Computed values

[r2SCAN] Mg4Pt5Sn6 in R3m (remark: metallic, and in good metals electrons carry most of the heat): bulk over shear modulus = 2.93, longitudinal sound speed = 4.01 km/s, transverse sound speed = 1.94 km/s, mean sound speed = 2.18 km/s, Debye temperature = 235 K, minimum lattice thermal conductivity = 0.57 W/(m K)
[r2SCAN] Sr2IrPt3Ge4 in #115: reflectance (450 nm) = 45 %, reflectance (550 nm) = 60 %, reflectance (633 nm) = 61 %, reflectance (650 nm) = 61 %
[HSE06] Cu2CdSiSe2Te2 in #42, Ag_Cu defect, dopant: Ag, 25%: calculated widest gap near the Fermi level = 1.082 eV, calculated gap between filled and empty levels = 1.082 eV
[r2SCAN] MgHfH4 in R-3m: energy of formation = -0.42 eV/atom
[optB86b-vdW] CsCl-type YMg: isotropic shear modulus = 21.4 GPa, isotropic Young's modulus = 54.9 GPa, isotropic Poisson's ratio = 0.281, elastic constant C11 = 52.8 GPa, elastic constant C12 = 36.2 GPa, elastic constant C13 = 36.2 GPa; vs experiment: shear modulus 26.8 GPa (Voigt average from measured stiffnesses), C11 53.3 GPa, C12 36.4 GPa
[r2SCAN] LaNiO4 in #2: energy of formation = -1.89 eV/atom
[r²SCAN+U] NiGa2TeO6 in #15: rms displacement along one axis at 0 K (Ni) = 0.040 Å, rms displacement along one axis at 0 K (Ga) = 0.037 Å, rms displacement along one axis at 0 K (Te) = 0.032 Å, rms displacement along one axis at 0 K (O) = 0.056 Å
[r2SCAN] Rh5Ir4Zn in #123: mean interband ε2 from 800 to 2500 nm = 82
[r²SCAN+SOC] NbW2AlN4(11-20) surface in #156, 6.0-Å-thick slab: surface electron affinity = 3.56 eV
[r2SCAN] YNi2Al in #59: interband ε2 (0.5 eV) = 69, interband ε2 (0.75 eV) = 45, interband ε2 (1 eV) = 33, interband ε2 (1.25 eV) = 26, interband ε2 (1.5 eV) = 22, interband ε2 (2 eV) = 15
[r2SCAN] Sc2Se3 in C2/c (remark: without LO-TO splitting): top optical phonon = 310 cm-1
[r²SCAN+rVV10] TaC(100)/MoTe2 monolayer contact: unrelaxed work of separation = 0.864 J/m², spacing = 3.04 Å, work function of the contact = 3.63 eV
[r2SCAN] Cd6MnO8 in #225: energy of formation = -1.41 eV/atom
[r2SCAN] Mg4InGa3 in P4/mmm: permittivity at 633 nm (ε1) = -21, permittivity at 633 nm (ε2) = 2.4
[r²SCAN+U] chromium(IV) oxide in #60: bulk modulus = 231 GPa; vs experiment: CrO2 (P42/mnm): bulk modulus 235 GPa (powder, high-pressure X-ray diffraction)
[r²SCAN+rVV10] Rb2AgInBr6 in #14: energy above hull = 0.0 meV/atom, cohesive energy = 2.96 eV/atom, density = 4.60 g/cm³
[HSE06] CuZn2AlTe4 in #39: energy of formation = -0.55 eV/atom
[r2SCAN] CrTh2N3 in #71: quadrupole coupling size (Th) = 1186 MHz, highest NQR line (Th) = 355 MHz
[r2SCAN] SrPbHf2O6 in #44: electron mass (along a) = 0.42 m_e, electron mass (along b) = 0.44 m_e, electron mass (along c) = 0.85 m_e
[r2SCAN] PrBi2O4I in #123: electron Frohlich coupling = 1.32, electron polaron binding = 52 meV, electron polaron mass = 0.31 m_e, mean longitudinal polar phonon = 40 meV
[r2SCAN] MoCrCo in Imma: net moment = 0.00 μB/atom
[r2SCAN] LiMnIr6 in Pmmm: energy of formation = -0.12 eV/atom
[r²SCAN shifted to the HSE06 gap] K2AlH4F in P4/mmm: refractive index at 589 nm (across c) = 1.61, refractive index at 589 nm (along c) = 1.53
[SevenNet-0+D3(BJ) (machine-learned potential)] MgGa2Se3Te in #1, [010] axis strained uniaxially by +1.5%: volume = 26.1 Å³/atom